First-principles data

crystal & space group & case & theory & result & experiment \\
\hline
Bi4Re2O13 & P-1 & - & a learned potential, harmonic, on a structure that the potential relaxed and DFT didn't & edge ratio ν$_{high}$/ν$_{low}$ of the lowest-lying vibrational band gap predicted by an ML potential (1 for a gapless spectrum) 1.11; vibrational zero-point energy calculated with a machine learning force field 62.0 meV atom⁻¹; S$_{vib}$ (298 K, MLIP) 517 J/(mol K) & - \\
blue gold (AuIn$_2$) & - & 3 GPa & DFT-PBEsol & lowest Γ-point phonon frequency excluding acoustic modes (imaginary reported as negative) 127.9 cm-1; linear CTE α$_{avg}$ (300 K) 13.46 10⁻⁶/K; Gruneisen gamma at 300 K 1.954; C$_p$(300 K) 75.48 J/(mol K); entropy at 298.15 K 134.46 J/(mol K) & - \\
Ni$_5$PZn & P4/mmm, tetragonal & double counting: fixed, kelvin: 600 & PBEsol+DMFT at 600 K with a fixed double counting & share of the density of states projected onto magnetic ions at the poorer gap edge in dynamical mean-field theory (0 if there is no gap or a wide band sets it) 0.0 %; electronic heat capacity coefficient by DMFT 14.0 mJ/(mol K²) & - \\
Sc$_2$Te$_3$ & R$\bar{3}$c, rhombohedral & temperature: 300 & self-consistent phonons (a learned potential corrected by r²SCAN, on DFT's structure as the potential relaxed it when warm) & SCPH vibrational entropy S$_{vib}$ at 300 K (r2SCAN-corrected potential) 201.5 J/(mol K); SCPH stabilisation temperature with a machine-learned force field corrected to the r2SCAN level 0.0 K & - \\
B$_6$Ca & Pm$\bar{3}$m, cubic & - & DFT-PBEsol & lowest Γ-point phonon frequency excluding acoustic modes (imaginary reported as negative) 124.3 cm-1; linear CTE α$_{avg}$ (300 K) 5.485 10⁻⁶/K; Gruneisen gamma at 300 K 1.135; C$_p$(300 K) 94.85 J/(mol K); entropy at 298.15 K 84.56 J/(mol K) & linear thermal expansion coefficient 6.5 10⁻⁶/K (cubic), standard entropy 18.47 cal/(mol K) (298 K) \\
Ge$_3$Ir$_5$La & Pnma, orthorhombic & element: Ge & a learned potential, harmonic, at constant volume, on a structure that the potential relaxed and DFT didn't & harmonic vibrational heat capacity at T = 298 K using a machine-learning force field (MLFF) 213.3 J/(mol K) & - \\
Ru2MoNi & P-6m2 & - & PET-OMAD-S (machine-learned potential) & lowest Γ-point phonon frequency excluding acoustic modes (imaginary reported as negative) 103.5 cm-1; linear CTE α$_{avg}$ (300 K) 7.926 10⁻⁶/K; linear thermal expansion coefficient perpendicular to the c axis at 300 K 7.900 10⁻⁶/K; α$_c$ at 300 K 7.980 10⁻⁶/K; Gruneisen gamma at 300 K 2.210; C$_p$(300 K) 95.20 J/(mol K) & - \\
rutile-type CoO$_2$ & - & double counting: following, kelvin: 600 & PBEsol+DMFT at 600 K & share of the density of states projected onto magnetic ions at the poorer gap edge in dynamical mean-field theory (0 if there is no gap or a wide band sets it) 0.0 %; electronic heat capacity coefficient by DMFT 18.0 mJ/(mol K²) & - \\
Li4Ti11B6O12 & P321 & - & PBEsol, quasi-harmonic to first order, at constant pressure, with the electrons' part, if any & molar heat capacity C$_p$ at 300 K using the PBEsol functional 591 J/(mol K) & - \\
BGa$_3$Mo$_2$Zr$_3$ & P6$_3$/mcm, hexagonal & - & a learned potential, quasi-harmonic to first order, at constant pressure, on a structure that the potential relaxed and DFT didn't & heat capacity at constant pressure at 300 K by a learned potential 204.3 J/(mol K) & - \\
Ta$_2$Tc$_3$Ti$_3$ & P4mm, tetragonal & - & PET-MAD, harmonic (on a structure that the potential relaxed and DFT didn't) & edge ratio ν$_{high}$/ν$_{low}$ of the lowest-lying vibrational band gap predicted by an ML potential (1 for a gapless spectrum) 1; vibrational zero-point energy calculated with a machine learning force field 33.4 meV atom⁻¹; S$_{vib}$ (298 K, MLIP) 248.8 J/(mol K); harmonic vibrational heat capacity at T = 298 K using a machine-learning force field (MLFF) 186.4 J/(mol K) & - \\
AlH$_3$ & R$\bar{3}$c, rhombohedral & - & DFT-PBEsol & entropy at 298.15 K 30.888 J/(mol K) & standard entropy 30 J/(mol K) (298.15 K, evaluated compilation) \\